Simulation summary

Formula; Space group; Functional; Theoretical band gap [eV]; expt.
hexagonal Na2AuBi; P6_3/mmc; HSE; 0.0; -
cubic Cs2PoBr6; Fm-3m; G0W0 with spin-orbit coupling; 3.4; -
rhombohedral LiAuF2; R-3m; r²SCAN; 1.2; -
orthorhombic PdS2; Pbca; HSE; 1.8; band gap = 0.7 eV
hexagonal Sc2CdC; P6_3/mmc; r²SCAN; 0.0; -
monoclinic K5BiWO4; P2_1; r²SCAN; 1.0; -
orthorhombic AgCa2LaS4; Cmmm; HSE; 2.8; -
AlBN2; P-4m2; GGA-PBEsol; 2.9; -